When white tin (elemental tin) (+1% biaxial strain in the (001) plane) is calculated with PBEsol, the ρ(300 K) is 10.0 μΩ cm. In experiments on unstrained Sn (I41/amd), the resistivity is 11.5 μΩ cm (polycrystal, 273 K, handbook value).